Calculated properties

With PBEsol, quasi-harmonic to first order, at constant pressure, with the electrons' part, if any, we obtain for tetragonal Ru₂LaSi₂ [I4/mmm] an isobaric heat capacity Cp at 300 K (PBEsol) of 113.5 J/(mol K).
With PBEsol+DMFT at 600 K with a fixed double counting, we obtain for monoclinic RhFeS₄ [P2₁/c] a DMFT magnetic-ion character of the band-edge states (lesser of the two edge values, 0 if there is no gap or a broad band defines it) of 0.0 % and an electronic heat capacity coefficient by DMFT of 19.2 mJ/(mol K²).
Experimentally, MgZn2 (P63/mmc) has a heat capacity of 74.1 J/(mol K) (298 K). With a learned potential, quasi-harmonic to first order, at constant pressure, on a structure that the potential relaxed and DFT didn't, we obtain for MgZn2 [P6/mmm] a MLIP-predicted specific heat at constant pressure at 300 K of 74.4 J/(mol K).
Experiment gives ZnGeP2 (I-42d) a heat capacity of 78.4 J/(mol K) (single crystal). With r2SCAN+rVV10, harmonic, at constant volume, we obtain for chalcopyrite ZnGeP2 [I-42d] (element: Ge) a r2SCAN harmonic phonon heat capacity at 298 K of 86.8 J/(mol K).
Calculations on rhombohedral AlInN₂ [R3m] with PET-OMAD-S (machine-learned potential) yield a lowest ω_opt(Γ) (< 0 if imaginary) of 133.5 cm⁻¹, a mean linear expansion coefficient α at 300 K of 3.970 ×10⁻⁶ K⁻¹, a linear thermal expansion coefficient perpendicular to the c axis at 300 K of 5.022 ×10⁻⁶ K⁻¹, a c-axis coefficient of thermal expansion (CTE) at 300 K of 1.866 ×10⁻⁶ K⁻¹, a Gruneisen gamma at 300 K of 0.822 and a Cp at 300 K of 71.48 J/(mol K).
With r2SCAN+rVV10, harmonic, at constant volume, we obtain for monoclinic GeIr₂Se₂S [Pc] a r2SCAN harmonic phonon heat capacity at 298 K of 135.6 J/(mol K).
Calculations on monoclinic AuKBr₄ [P2₁/c] with a learned potential, harmonic, on a structure that the potential relaxed and DFT didn't yield an upper-to-lower edge frequency ratio of the lowest phonon band gap (machine-learning potential, 1 if no gap) of 1.52, a MLIP zero-point energy E_ZPE of 20.4 meV per atom and a MLIP vibrational entropy S_vib at 298 K of 284.4 J/(mol K).
With PBEsol, harmonic, at constant volume, we obtain for tetragonal ZnBe₂Ni₃ [P4/mmm] a harmonic lattice specific heat at 298 K computed with the PBEsol functional of 124.2 J/(mol K).
With PBEsol, harmonic, at constant volume, we obtain for orthorhombic MoTa₂H₂ [Imm2] (element: H) a harmonic lattice specific heat at 298 K computed with the PBEsol functional of 75.5 J/(mol K).
With PET-OMAD-S (machine-learned potential), we obtain for tetragonal Hf₂CN [P4/mmm] a mean linear expansion coefficient α at 300 K of 6.421 ×10⁻⁶ K⁻¹, a Gruneisen gamma at 300 K of 1.754, a Cp at 300 K of 77.56 J/(mol K) and a S at 298.15 K of 83.32 J/(mol K).
Calculations on ScAuSi [P-6m2] (element: Au) with r2SCAN, harmonic yield an upper bound over lower bound of the lowest forbidden phonon frequency range (DFT-r2SCAN, 1 if there is none) of 1.13, a zero-point energy (ZPE) calculated with r2SCAN of 36.0 meV per atom, a r2SCAN phonon entropy Sph(298 K) of 94.5 J/(mol K), an average vibrational frequency of Au (r2SCAN) of 97 cm⁻¹, an Au-sublattice mean force constant at the r2SCAN level of 132 N/m and a 1D u_rms(Au) at 0 K (r2SCAN) of 0.0316 Å.
Calculations on trigonal Al₂YGe₂ [P3̄m1] (element: Ge) with PBEsol, harmonic, at constant volume yield a harmonic lattice specific heat at 298 K computed with the PBEsol functional of 115.0 J/(mol K).
Experimentally, BaCl2 (C23, Pnma) has a heat capacity of 75.3 J/(mol K) (298 K). Experimentally, BaCl2 (Pnma) has a standard entropy of 123.7 J/(mol K) (298.15 K, evaluated compilation). Calculations on cubic BaCl2 [Fm-3m] with DFT-PBEsol yield a mean linear expansion coefficient α at 300 K of 21.82 ×10⁻⁶ K⁻¹, a Gruneisen gamma at 300 K of 1.732, a Cp at 300 K of 74.94 J/(mol K) and a S at 298.15 K of 122.01 J/(mol K).
With PET-OMat, harmonic (on a structure that the potential relaxed and DFT didn't), we obtain for tetragonal LaBAs₂ [I4̄2d] an upper-to-lower edge frequency ratio of the lowest phonon band gap (machine-learning potential, 1 if no gap) of 1.68, a MLIP zero-point energy E_ZPE of 40.0 meV per atom, a MLIP vibrational entropy S_vib at 298 K of 125.2 J/(mol K) and a harmonic heat capacity at 298 K by a learned potential of 88.8 J/(mol K).
Calculations on tetragonal Pd₂YSi₂ [I4/mmm] with DFT-PBEsol yield a lowest ω_opt(Γ) (< 0 if imaginary) of 110.3 cm⁻¹, a mean linear expansion coefficient α at 300 K of 10.61 ×10⁻⁶ K⁻¹, a Gruneisen gamma at 300 K of 1.964, a Cp at 300 K of 117.35 J/(mol K) and a S at 298.15 K of 152.80 J/(mol K).
Calculations on tetragonal SrFrSb [P4/nmm] with r2SCAN+rVV10, harmonic, at constant volume yield a r2SCAN harmonic phonon heat capacity at 298 K of 73.8 J/(mol K).
Calculations on Na3Li4Cu10 [P4/mmm] (element: Na) with a learned potential, harmonic, on a structure that the potential relaxed and DFT didn't yield an upper-to-lower edge frequency ratio of the lowest phonon band gap (machine-learning potential, 1 if no gap) of 1.02, a MLIP zero-point energy E_ZPE of 33.0 meV per atom, a MLIP vibrational entropy S_vib at 298 K of 564 J/(mol K) and a sodium phonon band centre from a machine-learned interatomic potential of 92 cm⁻¹.
With DFT-PBEsol, we obtain for cubic CuY [Pm3̄m] a mean linear expansion coefficient α at 300 K of 12.88 ×10⁻⁶ K⁻¹, a Gruneisen gamma at 300 K of 1.464, a Cp at 300 K of 50.36 J/(mol K) and a S at 298.15 K of 86.06 J/(mol K).
With PBEsol, quasi-harmonic to first order, at constant pressure, we obtain for tetragonal TcLaSi₃ [I4mm] an isobaric heat capacity Cp at 300 K (PBEsol) of 115.5 J/(mol K).
With PBEsol, quasi-harmonic to first order, at constant pressure, with the electrons' part, if any, we obtain for orthorhombic RhOsNdB₂ [Fdd2] an isobaric heat capacity Cp at 300 K (PBEsol) of 103.0 J/(mol K).
Calculations on ruarsite (RuAsS) with DFT-PBEsol yield a lowest ω_opt(Γ) (< 0 if imaginary) of 138.3 cm⁻¹, a mean linear expansion coefficient α at 300 K of 5.935 ×10⁻⁶ K⁻¹, a Gruneisen gamma at 300 K of 1.366, a Cp at 300 K of 65.40 J/(mol K) and a S at 298.15 K of 67.38 J/(mol K).
With a learned potential, harmonic, at constant volume, on a structure that the potential relaxed and DFT didn't, we obtain for tetragonal CuPd₆Y₂Lu₇ [P4mm] (element: Y) a harmonic heat capacity at 298 K by a learned potential of 392 J/(mol K).
Calculations on NaCuH3 [I4/mcm] with r2SCAN, harmonic, at constant volume yield a r2SCAN harmonic phonon heat capacity at 298 K of 67.0 J/(mol K).
With PET-OMAD-S (machine-learned potential), we obtain for cubic Zn₄Li₄As₃P [P4̄3m] a mean linear expansion coefficient α at 300 K of 16.27 ×10⁻⁶ K⁻¹, a Gruneisen gamma at 300 K of 1.311, a Cp at 300 K of 274.6 J/(mol K) and a S at 298.15 K of 344.6 J/(mol K).
Calculations on hexagonal Sn₅Ni₄Li [P6̄m2] with r2SCAN, harmonic, at constant volume yield a r2SCAN harmonic phonon heat capacity at 298 K of 234 J/(mol K).
Calculations on cubic RhYbH₃ [Pm3̄m] (element: Rh) with PBEsol, harmonic yield an ω_upper/ω_lower for the first phonon band gap (PBEsol, 1 if none) of 2.67, an E_ZPE from PBEsol phonons of 107.8 meV per atom, a vibrational contribution to the entropy at T = 298 K from DFT-PBEsol of 95.0 J/(mol K), an ω_tilt of the octahedra (PBEsol, negative if imaginary) of 493 cm⁻¹, an average Rh vibrational frequency (PBEsol) of 142 cm⁻¹ and a mean force constant of Rh (PBEsol) of 163 N/m.
With PET-OMAD-S (machine-learned potential), we obtain for L12 Pd₃Au a lowest ω_opt(Γ) (< 0 if imaginary) of 125.1 cm⁻¹, a mean linear expansion coefficient α at 300 K of 11.32 ×10⁻⁶ K⁻¹, a Gruneisen gamma at 300 K of 2.231, a Cp at 300 K of 98.08 J/(mol K) and a S at 298.15 K of 149.60 J/(mol K).
Measurements on ZnTe (F-43m) find a linear thermal expansion coefficient of 8.2 10⁻⁶/K (300 K), a Grüneisen parameter of 0.07 (zincblende, low-temperature limit, from thermal expansion), a heat capacity of 11.876 cal/(mol K) (298 K) and a standard entropy of 78.2 J/(mol K) (298 K). Calculations on cubic ZnTe [F4̄3m] with PET-OMAD-S (machine-learned potential) yield a mean linear expansion coefficient α at 300 K of 8.095 ×10⁻⁶ K⁻¹, a Gruneisen gamma at 300 K of 0.837, a Cp at 300 K of 48.34 J/(mol K) and a S at 298.15 K of 81.82 J/(mol K).
Calculations on tetragonal SrBaTe₂ [P4/mmm] with DFT-PBEsol yield a mean linear expansion coefficient α at 300 K of 15.22 ×10⁻⁶ K⁻¹, a Gruneisen gamma at 300 K of 1.477, a Cp at 300 K of 100.20 J/(mol K) and a S at 298.15 K of 193.60 J/(mol K).
Calculations on RaPb2F6 [P-3m1] with r2SCAN, harmonic yield an upper bound over lower bound of the lowest forbidden phonon frequency range (DFT-r2SCAN, 1 if there is none) of 1.18, a zero-point energy (ZPE) calculated with r2SCAN of 28.4 meV per atom and a r2SCAN phonon entropy Sph(298 K) of 342.9 J/(mol K).
With r2SCAN+U, quasi-harmonic to first order, at constant pressure, with the electrons' part, if any, we obtain for tetragonal CrAlNiO₄ [P4₁22] a Cp(300 K) from r2SCAN+U of 123.9 J/(mol K).
With PET-OMAD-S (machine-learned potential), we obtain for zhangpeishanite (BaFCl) (at 6 GPa) a lowest ω_opt(Γ) (< 0 if imaginary) of 81.93 cm⁻¹, a mean linear expansion coefficient α at 300 K of 14.55 ×10⁻⁶ K⁻¹, a Gruneisen gamma at 300 K of 1.726, a Cp at 300 K of 71.25 J/(mol K) and a S at 298.15 K of 96.42 J/(mol K).